First-principles data

HfZrRu2H6 [Amm2] by r2SCAN meta-GGA => volume 8.7 Å³/atom
monoclinic MnFeCoNi2 [No. 7], superlattice, 2/2 stacking by GGA-PBE => density 8.244 g/cm³, mean distance to the nearest neighbour 2.478 Å, lattice constant a 6.245 Å, lattice constant b 5.138 Å, lattice constant c 8.406 Å, β of the conventional cell 120.9 °
cubic aluminium (Al) [No. 225], pressure: 5 GPa by GGA-PBE => bulk modulus 101 GPa [measured: Al (Fm-3m) at ambient pressure: bulk modulus = 75.2 GPa (isothermal)]
monoclinic Sr2GaNbO6 [No. 12] by DD-r2SCANH with spin-orbit coupling => computed band gap 5.85 eV [measured: Sr2GaNbO6 (I4/m): band gap = 3.8 eV (powder, diffuse reflectance)]